1. layered lithium cobalt dioxide (LiCoO2), P = 5 GPa: GGA-PBEsol entropy S at T = 298.15 K 49.80 J/(mol K) [experiment: LiCoO2 (R-3m) at ambient pressure: standard entropy 52.44 J/(mol K) (298.15 K, adiabatic calorimetry)]
2. 3R-calcium digermanide (CaGe2): PET-OMAD-S (machine-learned potential) entropy S at T = 298.15 K 102.33 J/(mol K)
3. wurtzite zinc telluride (ZnTe): PET-OMAD-S (machine-learned potential) entropy S at T = 298.15 K 82.30 J/(mol K) [experiment: ZnTe (F-43m): standard entropy 78.2 J/(mol K) (298 K)]
4. Mg2PI (R-3m, No. 166): PET-OMAD-S (machine-learned potential) entropy S at T = 298.15 K 139.04 J/(mol K)
5. GaBP2 (P-4m2, No. 115): PET-OMAD-S (machine-learned potential) entropy S at T = 298.15 K 75.08 J/(mol K)
6. O3-NaCoO2 (R-3m): GGA-PBEsol entropy S at T = 298.15 K 60.16 J/(mol K)
7. θ-Al2Cu, P = 1.5 GPa: GGA-PBEsol entropy S at T = 298.15 K 82.74 J/(mol K)
8. KCdBi (P4/nmm, No. 129): GGA-PBEsol entropy S at T = 298.15 K 150.75 J/(mol K)
9. LiBaBi (P63/mmc): GGA-PBEsol entropy S at T = 298.15 K 130.59 J/(mol K)
10. CSi3 (P3m1, No. 156): GGA-PBEsol entropy S at T = 298.15 K 65.56 J/(mol K)
11. ZrTiN2 (R-3m): GGA-PBEsol entropy S at T = 298.15 K 69.36 J/(mol K)
12. wurtzite AlN (P63mc), at 20 GPa: GGA-PBEsol entropy S at T = 298.15 K 19.300 J/(mol K) [experiment: AlN (hexagonal, P63mc) at ambient pressure: standard entropy 20 J/(mol K) (298.15 K)]